Calculated properties

- w-boron nitride: r2SCAN volume 6 Å³ per atom [experimental value: BN (F-43m): volume = 5.91 Å³/atom (diffraction)]
- Cu₄Zn intermetallic in I4/m: r2SCAN average energy of a set of vacancies 1.05 eV
- Heusler ScPd₂Al, (100) surface plane, terminated by 2 Pd, with ScAl beneath and, on the other side, ScAl-terminated, with 2 Pd beneath: r2SCAN γ_avg 1.74 J m⁻², directionally averaged mean tensile surface stress f 2.5 N/m
- Nb₆VPt intermetallic in Pm3̄: r2SCAN Nb 4d contribution to N(EF) in states per eV per Nb atom 0.90, V 3d contribution to N(EF) in states per eV per V atom 1.21, Pt 5d contribution to N(EF) in states per eV per Pt atom 0.32
- rhombohedral Ga₂O₃(101̄1) with a ScSi(010) overlayer: r2SCAN+rVV10 (remark: this method failed a lab check: work of separation) work per unit area to separate the interface into two free surfaces 2.21 J m⁻²
- MnIrO₄ (manganese iridium oxide) in P2₁: vdW-DF-cx density of states within about 0.4 eV of the Fermi energy 0.516 states/eV per atom, spin polarization near the Fermi level 24.11 %, maximum atom-resolved spin moment 2.861 Bohr magnetons
- CsInNpF6 in P312: r2SCAN+U Np–F nearest-neighbor distance 2.18 Å, In–F nearest-neighbor distance 2.73 Å, Cs–F nearest-neighbor distance 3.03 Å
- silver gallium sulfide in Pna2₁, Ag-site Eu, in the growth that favours it most: r2SCAN with HSE06 band edges (remark: further charges may be stable) E_form (EF at midgap) 1.10 eV
- Sr₅Sn₂P₆ (strontium tin phosphide) in Pbam, (010) surface plane, Sr-terminated, with P beneath: r2SCAN+rVV10 bulk CBM minus lowest unoccupied surface-state energy 0.11 eV, isotropic part of the surface stress tensor (positive for tension) 0.1 N/m
- Rh₂Cu₃Zn₃ intermetallic in Pmmm: r2SCAN unscreened Drude plasma energy 5.32 eV, smallest principal value of unscreened ħω_p 5.01 eV, lowest plasmon energy 13.85 eV, LSPR quality factor −ε′/ε″ (λ = 633 nm) 0.09, opaque-surface solar absorptance α_sol 41 %, T_vis of a 10 nm film 23 %
- V₄Cr₃Ir intermetallic in P4/mmm: r2SCAN ε2^inter(3 eV) 30, ε2^inter(5 eV) 9.4
- BaLa2ZnS5 in I4/mcm: r2SCAN linear pressure coefficient of Eg -27.4 meV/GPa, calculated dE_g/d ln V 1.72 eV, calculated derivative of the smallest direct gap with respect to ln V 1.72 eV, bulk modulus 62.9 GPa
- TiPt4, (001) film, about 14 Å thick (on the ordered crystal's own axes), with Ir for the outermost Pt: OFR2 density of states within about 0.2 eV of the Fermi energy 0.840 states/eV per atom
- Sr2LaGe6 in P6/mmm: r2SCAN reflectance at a wavelength of 450 nm 51 %, reflectance at a wavelength of 550 nm 55 %, reflectance at a wavelength of 633 nm 55 %, reflectance at a wavelength of 650 nm 54 %
- YPd₄CuSn₂ intermetallic in R3̄m: r2SCAN Fermi-level density of states 0.43 per eV per atom
- Ba₄LaMn₃O₁₂ (barium lanthanum manganese oxide) in R3̄m: r2SCAN+U bare plasma frequency ωpl 0.74 eV, root-mean-square Fermi velocity 0.78 ×10⁵ m/s, product of electrical resistivity ρ and carrier mean free path λ 79.3 ×10⁻¹⁶ Ω m², ωp,min 0.57 eV, maximum Drude plasma frequency 0.81 eV, ρλ product along the best axis 67.9 ×10⁻¹⁶ Ω m²
- Zr₂MgIn intermetallic in Pmmm: PBEsol minimum optical phonon frequency ω_min at the Γ point (imaginary modes negative) 114.6 cm^-1, EPC constant λ 0.350, electron mean free path (EMFP) at room temperature 6.396 nm
- ordered CsI₀.₂₅Cl₀.₇₅ in Cmmm: r2SCAN r2SCAN gap without SOC 4.77 eV
- LaPtTaO₆ (lanthanum platinum tantalum oxide) in P312, temperature: 300: Boltzmann equation in r2SCAN average lattice thermal conductivity at room temperature (r2SCAN) 3.8 W m⁻¹ K⁻¹, κ_lat along the lowest-conductivity axis (T = 300 K, BTE, r²SCAN) 3.33 W m⁻¹ K⁻¹, κph anisotropy ratio (max/min, 300 K, r2SCAN-BTE) 1.20, mean fractional phonon linewidth at room temperature from r²SCAN Boltzmann transport calculations 2.01 %, off-diagonal fraction κOD/κL at room temperature (BTE, r2SCAN) 5.79 %
- brannerite-type manganese metavanadate in C2/m: r2SCAN+U (remark: the magnetic order is undecided) maximum magnetic moment on an individual atom 4.10 Bohr magnetons, Js 0.57 T, FM stabilisation energy against the most favourable competing order 0.0 meV per magnetic atom
- Rb₂Na₂ThS₄ (rubidium sodium thorium sulfide) in C2/m: r2SCAN+rVV10 volume 28 Å³ per atom
- silver metaphosphate in P2₁/c, O-site Cl, site 4e at 0.12 0.49 0.67, in the growth that favours it most: r2SCAN with HSE06 band edges E_form (EF at midgap) 1.61 eV
- Br4 Cl2 In2 U1 in C2/m: r2SCAN+U Js 0.073 T
- C₅H₁₂N₂O in C2/c: r2SCAN+rVV10 effective mass of electrons 1.10 m₀
- güggenite (Cu₂MgO₃), XPS Cu 2p signal, reference: copper, in space group 225: r2SCAN (remark: Divalent Cu's line probably comes out about 2 eV too low, so even the shift's sign may be wrong) initial-state core-level shift -0.60 eV
- Mn2 O24 P6 Sb1 V3 in P1: r2SCAN+U number of electrons in occupied 5p states per Sb atom 1.1, occupied Sb 5p band center relative to the valence band maximum -8.89 eV, number of electrons in occupied 3p states per P atom 1.0, occupied P 3p band center relative to the valence band maximum -6.87 eV, number of electrons in occupied 2p states per O atom 5.0, occupied O 2p band center relative to the valence band maximum -4.72 eV
- NaAgTcCl₆ (sodium silver technetium chloride) in P3̄1c: r2SCAN effective mass of electrons 5.10 m₀
- Al2 Cl1 I1 S2 in Cm: r2SCAN+rVV10 hull distance 46 meV/atom, cohesive energy of the solid 3.97 eV/atom, ρ 2.82 g/cm3, ΔEf with SOC -1.233 eV/atom
- Ag₅CuF₆ (silver copper fluoride) in P1̄: r2SCAN volume 14 Å³ per atom
- ordered WSe₁.₅S₀.₅ in P6̄m2: r2SCAN+SOC (remark: The undoped crystal's own electrons and holes change the coefficient by 10 μV/K or more up to 10¹⁸ per cm³ at 600 K and up to 10¹⁹ at 900 K, and the second set's often at heavier doping and lower temperature too. Those values, of which some even have their sign reversed, hang on the gap, and on giving electrons and holes the same relaxation time. r2SCAN usually makes a gap too narrow. HSE06 gives these bands a gap of 0.77 eV) intrinsic Seebeck coefficient at room temperature -228 uV/K, intrinsic Seebeck coefficient at 600 K -108 uV/K, intrinsic Seebeck coefficient at 900 K -68 uV/K
- Ag2 As1 O6 V1 in P1̄, O-site F, site 2i at 0.17 1.0 0.26: r2SCAN with HSE06 band edges (+/−) defect level above the top of the valence band 1.82 eV, (+/−) defect level below the bottom of the conduction band 1.09 eV
- Rb₂HgPaCl₆ (rubidium mercury protactinium chloride) in R3: r2SCAN+rVV10 electron effective mass for density of states calculations 14 m₀, effective density of states at the conduction band edge at room temperature 1.4e+21 cm^-3, energy separation to the next conduction band of the same spin 0.00 eV, ΔE from CBM to opposite-spin CBM 0.37 eV, density-of-states mass md* for holes 20 m₀, effective density of states in the valence band at room temperature 2.2e+21 cm^-3